DFT results

Li2BeF4 (Fddd) | r2SCAN+rVV10 | average volume per atom 9.2 Å3/atom; vs experimental value: Li2BeF4 (R-3): volume 10.82 Å³/atom (diffraction)
SnCl3 (P312) | r2SCAN+rVV10 | theoretical energy band gap 1.34 eV
LaNi2GeP (I4mm) | phonons alone in PBEsol, at 300 K | electron mean free path λ (300 K) 6.4 nm
CsCuThTe3 (Cmcm) | r2SCAN+rVV10 | bulk elastic modulus 25 GPa
GaAl2SbAs2 (I-4m2) | DFT (PBE) | electron band mass 0.06 m_e
CaYAlO4 (I4mm) | r2SCAN meta-GGA | hydrostatic piezoelectric strain constant 0.7 pC/N | minimum principal strain per unit electric field along the polar axis -2.1 pC/N | largest shear piezoelectric strain constant 5.9 pC/N | highest piezoelectric coupling k² for thickness-shear vibration 1.9 %
BeTe (P63mc) | PBEsol, with the gap widened to HSE06's | high-frequency dielectric constant with the band gap corrected to the HSE06 value 6.8 | static relative permittivity ε_r with the bandgap opened to match HSE06 8.0
Mg2TiO4 (Pnma) | r2SCAN meta-GGA | density 3.41 g/cm3 | energy above the convex hull of competing phases 68 meV per atom | cohesive energy (E_coh) 5.88 eV atom⁻¹; vs experimental value: Mg2TiO4 (spinel, Fd-3m): density 3.53 g/cm³ (X-ray density)